Simulation summary

Formula; Symmetry; Case; Functional; Remark; Highest optical phonon frequency at Γ [1/cm]; measured
Sn5SSeTe3; Cm, No. 8; -; GGA-PBEsol; without LO-TO splitting; 190; -
ReLaRb2N4; I-4, No. 82; -; GGA-PBEsol; without LO-TO splitting; 957; -
CdHg3Zn3S7; R3m; -; Stillinger-Weber (force field); without LO-TO splitting; 448; -
AlZn3Pd4; I4/mmm, No. 139; -; PET-OMat-S (machine-learned potential); without LO-TO splitting; 259; -
In3Ga3As2Sb4; P3m1; on the lattice of In3Al3As2Sb4; r²SCAN; without LO-TO splitting; 246; -
YAgO2; C2/m; -; GGA-PBEsol; "doubtful: it relaxed to a cell whose proportions differ from the given one's by over 8%; without LO-TO splitting"; 610; -
LiNiYSi2; I-4m2, No. 119; -; r²SCAN; without LO-TO splitting; 529; -
BaPbSe2; R-3m; -; GGA-PBEsol; without LO-TO splitting; 141; -
ZnCd4S3Se2; Cm, No. 8; -; Stillinger-Weber (force field); without LO-TO splitting; 420; -
SrAg2Ga; R-3m; +1.6% uniaxial strain along [1-100]; GGA-PBEsol; without LO-TO splitting; 174; -
TiP2O6F2; P-3m1, No. 164; -; SevenNet-l3i5+D3(BJ) (machine-learned potential); without LO-TO splitting; 1124; -
ZnMn2O4; I41/a; -; r2SCAN+U; without LO-TO splitting; 652; ZnMn2O4 (tetragonal spinel, I41/amd): highest zone-centre phonon 679 cm⁻¹ (ceramic, 300 K, micro-Raman scattering)
Ga2CdTi; P4/mmm, No. 123; -; r²SCAN; without LO-TO splitting; 242; -
FeLa4O8; Cmmm, No. 65; -; r2SCAN+U; "has imaginary modes; without LO-TO splitting"; 695; -
Al2HfO5; Cmcm; -; r²SCAN; without LO-TO splitting; 865; -
AgNbO(SeO3)2; Cmcm; -; r2SCAN+rVV10; "has imaginary modes; without LO-TO splitting"; 915; -
lead diselenide; I4/mcm, No. 140; -; HSE; without LO-TO splitting; 281; -
NiRhCaSi2; I-4m2, No. 119; -; HISS; without LO-TO splitting; 386; -
Y5InN6; P2/m; +2.4% biaxial strain in the (010) plane, other dimensions held; PET-OMat-S (machine-learned potential); without LO-TO splitting; 522; -
Ga2AgLiSe4; I-4, No. 82; -; MACE-MPA-0 (machine-learned potential); without LO-TO splitting; 302; -
ZnNb2B6; P6/mmm; -; HSEsol; without LO-TO splitting; 906; -
SrCaTa2Nb2O12; P2/c; -; r2SCANh; without LO-TO splitting; 922; -
Bi2FeSbO8; Cmmm; -; r2SCAN+U; "has imaginary modes; without LO-TO splitting"; 655; -
HfMgN2; R-3m, No. 166; at p = 2.5 GPa; GGA-PBEsol; without LO-TO splitting; 655; -